Simulation summary

formula, space group, method, result, expt.
hafnium metal, No. 166, DFT (r2SCAN), atomic volume 22.4 Å³ per atom, Hf (P63/mmc): volume = 22.38 Å³/atom (diffraction)
rock-salt barium monotelluride, -, HSE06+SOC, intrinsic conductivity normalised by the relaxation time τ at 900 K 3.3e-05 ×10¹⁸ per Ω m s, -